DFT results

1. WSn<sub>2</sub>O<sub>4</sub> (space group P2<sub>1</sub>/c, no. 14): r²SCAN+rVV10 (remark: the magnetic order is undecided) maximum local moment m<sub>max</sub> 0.74 μB, magnetisation μ<sub>0M</sub> 0.00 T, abs(P(E<sub>F</sub>)) 0.00 %, ferromagnetic stabilization energy relative to the lowest competing magnetic order -3 meV per magnetic atom
2. FeGa2Al6 (space group P-62m): DFT (r2SCAN) maximum local moment m<sub>max</sub> 0.93 μB, magnetisation μ<sub>0M</sub> 0.00 T, abs(P(E<sub>F</sub>)) 0.00 %, ferromagnetic stabilization energy relative to the lowest competing magnetic order -18 meV per magnetic atom
3. ErMn6Sn6 (space group P6/mmm): DFT (r2SCAN) (remark: 4f moments left out) maximum local moment m<sub>max</sub> 3.63 μB, magnetisation μ<sub>0M</sub> 0.00 T, abs(P(E<sub>F</sub>)) 0.00 %, ferromagnetic stabilization energy relative to the lowest competing magnetic order -4 meV per magnetic atom; vs measured: ordered moment = 8 μB (for Er, at 5 K, by neutron diffraction, on a single crystal), saturation moment per atom = 0.3 μB (4.2 K, high-field free-powder magnetisation)
4. Ru2P2Se (space group C2/m): r²SCAN+rVV10 maximum local moment m<sub>max</sub> 0.25 μB, magnetisation μ<sub>0M</sub> 0.01 T, abs(P(E<sub>F</sub>)) 11 %
5. GaMn<sub>2</sub>Ge (space group I4/mmm, no. 139): DFT (r2SCAN) maximum local moment m<sub>max</sub> 3.71 μB, magnetisation μ<sub>0M</sub> 0.00 T, abs(P(E<sub>F</sub>)) 0.00 %, ferromagnetic stabilization energy relative to the lowest competing magnetic order -130 meV per magnetic atom
6. CaCrF6 (space group R-3): r²SCAN+U (remark: the magnetic order is undecided) maximum local moment m<sub>max</sub> 1.63 μB, magnetisation μ<sub>0M</sub> 0.20 T, ferromagnetic stabilization energy relative to the lowest competing magnetic order 0.0 meV per magnetic atom
7. Al<sub>4</sub>Fe<sub>3</sub>Mn<sub>2</sub> (space group I4/mmm, no. 139): DFT (r2SCAN) maximum local moment m<sub>max</sub> 3.57 μB, magnetisation μ<sub>0M</sub> 0.00 T, abs(P(E<sub>F</sub>)) 0.00 %, ferromagnetic stabilization energy relative to the lowest competing magnetic order -14 meV per magnetic atom
8. FeGa2Sn (space group Pm): DFT (r2SCAN) maximum local moment m<sub>max</sub> 2.74 μB, magnetisation μ<sub>0M</sub> 0.36 T, abs(P(E<sub>F</sub>)) 5 %
9. Cd<sub>7</sub>NiSi<sub>8</sub>As<sub>12</sub>P<sub>4</sub> (space group P1, no. 1): B3LYP maximum local moment m<sub>max</sub> 1.35 μB, magnetisation μ<sub>0M</sub> 0.00 T
10. Na2NiTiO4 (space group P2/m): DFT (r2SCAN) maximum local moment m<sub>max</sub> 1.62 μB, magnetisation μ<sub>0M</sub> 0.00 T, ferromagnetic stabilization energy relative to the lowest competing magnetic order -7 meV per magnetic atom
11. CaMg30FeO32 (space group P4/mmm): r²SCAN+U (remark: the magnetic order is undecided) maximum local moment m<sub>max</sub> 3.37 μB, magnetisation μ<sub>0M</sub> 0.08 T, ferromagnetic stabilization energy relative to the lowest competing magnetic order 0.0 meV per magnetic atom
12. IrZnF<sub>6</sub> (space group R-3, no. 148): DFT (r2SCAN) (remark: the magnetic order is undecided) maximum local moment m<sub>max</sub> 0.52 μB, magnetisation μ<sub>0M</sub> 0.12 T, ferromagnetic stabilization energy relative to the lowest competing magnetic order 0.0 meV per magnetic atom
13. MnCoSe<sub>2</sub> (space group P-4m2, no. 115): DFT (r2SCAN) maximum local moment m<sub>max</sub> 4.19 μB, magnetisation μ<sub>0M</sub> 0.00 T, ferromagnetic stabilization energy relative to the lowest competing magnetic order -189 meV per magnetic atom
14. CoFe<sub>3</sub>Li<sub>4</sub>As<sub>4</sub> (space group Pban, no. 50): DFT (r2SCAN) maximum local moment m<sub>max</sub> 2.83 μB, magnetisation μ<sub>0M</sub> 0.00 T, abs(P(E<sub>F</sub>)) 0.00 %
15. VAuCl<sub>6</sub> (space group P2<sub>1</sub>/c, no. 14): r²SCAN+U+rVV10 maximum local moment m<sub>max</sub> 1.72 μB, magnetisation μ<sub>0M</sub> 0.00 T, ferromagnetic stabilization energy relative to the lowest competing magnetic order -6 meV per magnetic atom
16. NiCrSi<sub>2</sub> (space group C2/m, no. 12): DFT (r2SCAN) maximum local moment m<sub>max</sub> 1.31 μB, magnetisation μ<sub>0M</sub> 0.00 T, abs(P(E<sub>F</sub>)) 0.00 %, ferromagnetic stabilization energy relative to the lowest competing magnetic order -24 meV per magnetic atom
17. MnKS<sub>2</sub> (space group C2/c, no. 15): DFT (r2SCAN) maximum local moment m<sub>max</sub> 3.31 μB, magnetisation μ<sub>0M</sub> 0.00 T, ferromagnetic stabilization energy relative to the lowest competing magnetic order -177 meV per magnetic atom
18. Fe<sub>5</sub>AsN<sub>4</sub> (space group Pmm2, no. 25): r²SCAN+rVV10 maximum local moment m<sub>max</sub> 3.18 μB, magnetisation μ<sub>0M</sub> 0.00 T, abs(P(E<sub>F</sub>)) 0.00 %
19. FeMnCuO<sub>3</sub> (space group P2<sub>1</sub>/m, no. 11): DFT (r2SCAN) maximum local moment m<sub>max</sub> 3.90 μB, magnetisation μ<sub>0M</sub> 0.00 T, ferromagnetic stabilization energy relative to the lowest competing magnetic order -164 meV per magnetic atom
20. Ti<sub>13</sub>S<sub>14</sub> (space group Pm, no. 6): DFT (r2SCAN) (remark: the magnetic order is undecided) maximum local moment m<sub>max</sub> 0.25 μB, magnetisation μ<sub>0M</sub> 0.00 T, abs(P(E<sub>F</sub>)) 0.00 %, ferromagnetic stabilization energy relative to the lowest competing magnetic order -4 meV per magnetic atom
21. MnLi<sub>2</sub>Si<sub>2</sub>O<sub>6</sub> (space group Fdd2, no. 43): r²SCAN+U maximum local moment m<sub>max</sub> 4.04 μB, magnetisation μ<sub>0M</sub> 0.00 T, ferromagnetic stabilization energy relative to the lowest competing magnetic order -3 meV per magnetic atom
22. BiRu2O7 (space group I212121): DFT (r2SCAN) maximum local moment m<sub>max</sub> 1.12 μB, magnetisation μ<sub>0M</sub> 0.00 T, abs(P(E<sub>F</sub>)) 0.00 %, ferromagnetic stabilization energy relative to the lowest competing magnetic order -63 meV per magnetic atom
23. Ru<sub>2</sub>Gd<sub>5</sub>O<sub>12</sub> (space group C2/m, no. 12): DFT (r2SCAN) maximum local moment m<sub>max</sub> 6.86 μB, magnetisation μ<sub>0M</sub> 0.00 T, ferromagnetic stabilization energy relative to the lowest competing magnetic order -11 meV per magnetic atom
24. Fe<sub>2</sub>Sc<sub>2</sub>C<sub>3</sub> (space group C2/m, no. 12): DFT (r2SCAN) maximum local moment m<sub>max</sub> 1.52 μB, magnetisation μ<sub>0M</sub> 0.00 T, abs(P(E<sub>F</sub>)) 0.00 %, ferromagnetic stabilization energy relative to the lowest competing magnetic order -66 meV per magnetic atom
25. PtNiDyO<sub>4</sub> (space group P-1, no. 2): r²SCAN+U (remark: 4f moments left out) maximum local moment m<sub>max</sub> 1.63 μB, magnetisation μ<sub>0M</sub> 0.04 T, abs(P(E<sub>F</sub>)) 2 %
26. infinite-layer FeSrO<sub>2</sub> (space group P4/mmm, no. 123): DFT (r2SCAN) maximum local moment m<sub>max</sub> 3.30 μB, magnetisation μ<sub>0M</sub> 0.00 T, ferromagnetic stabilization energy relative to the lowest competing magnetic order -143 meV per magnetic atom; vs measured: ordered moment = 3.6 μB (for Fe, 10 K, neutron powder diffraction)
27. PbCm<sub>2</sub>S<sub>4</sub> (space group I-42d, no. 122): hybrid DFT (HSE06) maximum local moment m<sub>max</sub> 6.76 μB, magnetisation μ<sub>0M</sub> 0.00 T, ferromagnetic stabilization energy relative to the lowest competing magnetic order -6 meV per magnetic atom
28. Sc2MnAlBi (space group P63/mmc): r²SCAN+rVV10 maximum local moment m<sub>max</sub> 3.62 μB, magnetisation μ<sub>0M</sub> 0.00 T, abs(P(E<sub>F</sub>)) 0.00 %, ferromagnetic stabilization energy relative to the lowest competing magnetic order -90 meV per magnetic atom
29. monoclinic lutetium nickelate: r²SCAN+U maximum local moment m<sub>max</sub> 1.49 μB, magnetisation μ<sub>0M</sub> 0.23 T, ferromagnetic stabilization energy relative to the lowest competing magnetic order 24 meV per magnetic atom; vs measured: ordered moment = 1.4 μB (monoclinic P21/n, for Ni, larger-moment Ni site, charge-ordered)
30. SrLa2CuO5 (space group Pnnm): DFT (r2SCAN) maximum local moment m<sub>max</sub> 0.46 μB, magnetisation μ<sub>0M</sub> 0.00 T, ferromagnetic stabilization energy relative to the lowest competing magnetic order -74 meV per magnetic atom
31. GdBaO (space group P2<sub>1</sub>/c, no. 14): DFT (r2SCAN) maximum local moment m<sub>max</sub> 6.92 μB, magnetisation μ<sub>0M</sub> 0.00 T, abs(P(E<sub>F</sub>)) 5 %
32. Ni<sub>3</sub>Fe<sub>2</sub>Sr (space group P6/mmm, no. 191): DFT (r2SCAN) maximum local moment m<sub>max</sub> 3.02 μB, magnetisation μ<sub>0M</sub> 0.96 T, abs(P(E<sub>F</sub>)) 29 %, ferromagnetic stabilization energy relative to the lowest competing magnetic order 68 meV per magnetic atom